Computed values

monoclinic Sr$_2$GaGeN [P2$_1$/m, No. 11], Gd-on-Sr substitution (Gd$_{Sr}$), site 2e at 0.2 0.25 0.97 / HSE (remark: 4f levels left out) / trap level E$_t$ − E$_v$ (+/0): 0.47 eV / trap depth E$_c$ − E$_t$ (+/0): 0.02 eV
tetragonal Hf$_4$VIr$_3$ [I4/mmm, No. 139] / r2SCAN + spin-orbit coupling / magnetic anisotropy constant K: 0.47 MJ/m³ / MAE: 0.40 meV per magnetic atom / spin magnetization: 0.07 T
tetragonal YAg$_2$Ga$_2$ [I4/mmm, No. 139] / LDA / formation energy: -0.32 eV atom⁻¹
TaS2 [R-3m], +2.25% shear strain between [11-20] and [1-100] / HSE06+D3(BJ) / wavenumber of the lowest-lying optical phonon at the Brillouin zone centre (negative if imaginary): 237.0 cm^-1
monoclinic diindium trisulfide [C2/m, No. 12] / r2SCAN+rVV10 shifted to the HSE06 gap / zero-frequency electronic refractive index: 2.50 / electronic part of the relative permittivity (ε$_{el}$): 6.23 / optical constant n at 589 nm: 2.73 / optical anisotropy Δn in the long-wavelength limit: 0.223 / Δn(589 nm): 0.364 / direct absorption edge (α = 1 μm⁻¹): 1.83 eV [experiment: In2S3 (β, I41/amd): electronic permittivity = 6.5 (300 K, n-type); In2S3 (γ, P-3m1): refractive index = 3.06 (300 K, As-doped)]
AgGaS2 [P3m1] / HSE / theoretical minimum direct energy gap: 2.118 eV [experiment: AgGaS2 (I-42d): band gap = 2.73 eV (direct)]
RuO2 [I41/amd] / r²SCAN / bulk modulus K: 197 GPa [experiment: RuO2 (P42/mnm): bulk modulus = 270 GPa (single crystal, high-pressure single-crystal X-ray diffraction)]
orthorhombic La$_6$MgNi$_2$ [Immm, No. 71] / r²SCAN / formation energy: -0.17 eV atom⁻¹
As2Te3 [P21/c], no spin / r2SCAN+rVV10 / density: 5.73 g/cm^3 / cohesion energy: 2.71 eV atom⁻¹ [experiment: As2Te3 (C2/m): cohesive energy = 2.64 eV per atom (heats of formation); As2Te3 (P21/c): density = 6.1 g/cm³]
Li6BeO4 [P63mc] / HSE / theoretical minimum direct band gap: 6.79 eV / theoretical energy gap including spin-orbit interaction: 6.79 eV
cubic CrGa$_4$ [Im$\bar{3}$m, No. 229], electrons in the conduction band / r2SCAN + spin-orbit coupling (remark: The undoped crystal's own electrons and holes change the coefficient by 10 μV/K or more up to 10²⁰ per cm³ at 300 K, up to 10²⁰ at 600 K and up to 10²⁰ at 900 K, and the second set's often at heavier doping and lower temperature too. Those values, of which some even have their sign reversed, hang on the overlap, and on giving electrons and holes the same relaxation time. HSE06 gives these bands no gap) / Seebeck coefficient at 600 K and a carrier concentration of 1e+18 cm⁻³: 26 μV/K / Seebeck coefficient at 600 K and a carrier concentration of 1e+19 cm⁻³: 25 μV/K / Seebeck coefficient at 600 K and a carrier concentration of 1e+20 cm⁻³: 16 μV/K / Seebeck coefficient at 600 K and a carrier concentration of 1e+21 cm⁻³: -36 μV/K
tetragonal Li$_2$MnSnO$_4$ [I$\bar{4}$m2, No. 119] / r2SCAN+U / electron effective mass in the ab plane: 0.40 m_e / conduction-band effective mass along c: 0.42 m_e
tetragonal ordered Ge$_{0.5}$Si$_{0.5}$S$_2$ [I$\bar{4}$, No. 82], S-on-Ge antisite defect (S$_{Ge}$) / HSE / trap level E$_t$ − E$_v$ (2+/+): 0.59 eV / trap depth E$_c$ − E$_t$ (2+/+): 2.99 eV / trap level E$_t$ − E$_v$ (+/0): 1.29 eV / trap depth E$_c$ − E$_t$ (+/0): 2.29 eV / trap level E$_t$ − E$_v$ (0/-): 2.25 eV / trap depth E$_c$ − E$_t$ (0/-): 1.33 eV
chalcopyrite lithium selenoindate / strained cells' stresses (r2SCAN) / longitudinal elastic modulus (AMSET input): 54 GPa
orthorhombic AlScSe₃ [Ama2, No. 40] / r2SCAN+rVV10 (remark: without LO-TO splitting) / maximum zone-center phonon frequency (no LO-TO splitting): 407 cm^-1
rhombohedral BaCu$_4$P$_{10}$ [R3m, No. 160] / HSE / theoretical minimum direct band gap: 0.70 eV / theoretical energy gap including spin-orbit interaction: 0.70 eV / theoretical E$_g$^dir (with SOC): 0.70 eV
monoclinic Cu$_4$SnSiS$_6$ [Cm, No. 8], -1.2% biaxial strain in the (001) plane / GGA-PBEsol (remark: without LO-TO splitting) / maximum zone-center phonon frequency (no LO-TO splitting): 522 cm^-1
P21/c SrBiO3(010) on Pnma SrZrO3(001) / r2SCAN+rVV10 / interface separation energy: 2.33 J/m2 / shortest interfacial contact distance: 2.07 Å / interfacial dipole energy: 0.22 eV
γ-selenious anhydride, (012) facet / r2SCAN+rVV10 (remark: may be polar) / γ$_{surf}$: 0.70 J/m2
FeIr8 [I4/mmm] / r²SCAN / V$_{zz}$ at the Fe nucleus: -0.07 ×10²¹ V/m² / η of the EFG at Fe: 0.00
tetragonal LiPN$_2$ [I$\bar{4}$2d, No. 122] / r2SCAN+rVV10 / bulk modulus K: 148 GPa
Hf2Ti4In3 [C2/m], (100) surface, 13.8 Å film / HSE / average DOS within approximately ±0.2 eV of the Fermi level: 0.537 states/eV per atom
rhombohedral La$_6$CoIrPt$_2$ [R3, No. 146] / r²SCAN / elastic modulus c$_{15}$: -2.2 GPa
tetragonal Ba$_2$ScMoO$_6$ [P4$_2$/mnm, No. 136] / HSE / magnitude of the largest Mo magnetic moment within atomic spheres: 0.50 μB
tetragonal Fr$_2$CaCl$_4$ [I4/mmm, No. 139] / r2SCAN + spin-orbit coupling / spin splitting of the valence band: 0.00 meV / linear-in-k valence-band spin-splitting parameter: 0.00 eV Å / conduction band spin-splitting energy: 0.00 meV / CB spin-splitting coefficient α: 0.00 eV Å
monoclinic InSb$_3$O$_6$ [P2$_1$/c, No. 14] / r2SCAN+rVV10 with the gap of HSE06, with independent particles / extinction coefficient k of the film at 193 nm: 1.13 / thin-film refractive index (n) at λ = 193 nm: 2.24
EuGa [C2/m] / r²SCAN / elastic modulus c$_{46}$: 3.2 GPa
amorphous iron-yttrium-boron (67 at.% Fe, 18 at.% Y and 15 at.% B) / r²SCAN (remark: a learned potential made the glass) / density: 6.357 g/cm^3 / formation energy: 0.060 eV atom⁻¹
monoclinic Ba$_6$In$_2$Al$_{10}$O$_{23}$(O$_2$) [C2, No. 5] / r²SCAN / formation energy: -3.00 eV atom⁻¹
cubic SrCd$_3$Ti$_4$O$_{12}$ [Im$\bar{3}$, No. 204] / r²SCAN / V$_{zz}$ at the Sr nucleus: 0.00 ×10²¹ V/m² / V$_{zz}$ at the Cd nucleus: 19.4 ×10²¹ V/m² / η of the EFG at Cd: 0.03 / V$_{zz}$ at the Ti nucleus: -0.45 ×10²¹ V/m² / η of the EFG at Ti: 0.00 / absolute value of eQV_zz/h at the titanium nucleus: 2.66 MHz
rhombohedral ScIn$_2$AlO$_6$ [R3, No. 146] / r²SCAN / electronic part of the relative permittivity (ε$_{el}$): 4.14 / ionic dielectric constant: 10.0 / RI: 2.03 / Δn: 0.065 / reflectivity below the band gap: 0.116 / clamped-ion polarisability: 13.7 Å³ per formula unit
MgAg4 [C2/m] / r²SCAN / shortest Ag–Ag bond length: 2.88 Å / d$_{NN}$(Mg–Ag): 2.89 Å